GGA-PBEsol run on CsCl-type ScRu finished: length of lattice vector a = 3.167 Å, theoretical density = 7.636 g/cc, mean nearest-neighbour distance = 2.742 Å [lab value: a = 3.203 Å (CsCl type), density = 7.4 g/cm³ (B2)]
GGA-PBEsol run on TaVN₂ in Pmm2, no. 25 finished: θD from the mean sound velocity = 736.8 K
r²SCAN, from the optical spectrum run on ordered LiMgGa₂.₅Al₀.₅ in R3m, no. 160 finished: Drude plasma frequency = 4.45 eV
r²SCAN+rVV10 run on Zn(NO₃)₂·2H₂O in P2₁/c, no. 14 finished: cell volume per atom = 9.2 Å³ per atom [lab value: volume = 9.81 Å³/atom (diffraction)]
r²SCAN run on PaAsO in P4/nmm, no. 129 finished: magnetic moment = 0.00 Bohr magnetons per atom
r²SCAN+rVV10 run on Cs₂NaCrCl₆ in Fm3̄m, no. 225 finished: magnetic moment = 0.00 Bohr magnetons per atom
r²SCAN run on Ga₂Si₂O₇ in P1̄, no. 2 finished: cell volume per atom = 11.0 Å³ per atom
r²SCAN run on Rb₂NbO₂(AsO₄) in C222₁, no. 20 finished: theoretical density = 4.07 g/cc, cohesive energy (E_coh) = 5.00 eV per atom
VASP (PBEsol with hybrid band edges) run on silicon alloyed with 18% germanium and grown at 800 °C with 10^19.18 gallium atoms per cubic centimeter finished: log10 of the p-type carrier density in 1/cm³ = 19.18, log₁₀ of the solute saturation concentration in cm⁻³ = 19.54, supersaturation Δμ = -0.154 eV
the Bethe-Salpeter equation (on r²SCAN's bands) run on CsCH3 in P63mc, gap: HSE06 finished: BSE binding energy of the lowest singlet exciton = 0.771 eV, energy of the first bright exciton relative to the lowest singlet exciton = 0.000 meV, total oscillator strength of the lowest bright exciton = 1.19 per nm³, oscillator strength of the first bright exciton along its strongest polarization direction = 3.6 per nm³, exciton singlet–triplet splitting = 176.4 meV
r²SCAN, averaged at 300 K run on Sc₂In₄O₉ in P3̄c1, no. 165 finished: mean hole effective mass mh* = 2.07 mₑ
r²SCAN run on PbLa2CoO6 in P21/c finished: cell volume per atom = 13.7 Å³ per atom
PBEsol+U run on ordered Hf₀.₂₅Zr₀.₂₅Ti₀.₅O₂ in Pm, no. 6 finished: calculated largest spacing between adjacent energy levels near the Fermi level = 3.563 eV, calculated occupied-unoccupied gap = 3.563 eV
PBE+rVV10L run on 2H-SnS2 in P-3m1, -2% biaxial strain in the (0001) plane finished: average electron effective mass = 0.42 mₑ
GGA-PBEsol run on hexagonal diamond Sn in P63/mmc finished: shear modulus (VRH average) = 22.93 GPa, VRH-averaged elastic modulus E = 58.40 GPa, C11 = 76.57 GPa, C12 = 30.11 GPa, C13 = 20.79 GPa, C33 = 89.76 GPa [lab value: Sn (I41/amd): Young's modulus = 55 GPa (298 K); Sn (tetragonal, I41/amd): shear modulus = 20.38 GPa (polycrystal)]
GGA-PBEsol run on A15 Nb₃Ir (remark: without LO-TO splitting) finished: highest Γ-point phonon frequency = 292 cm-1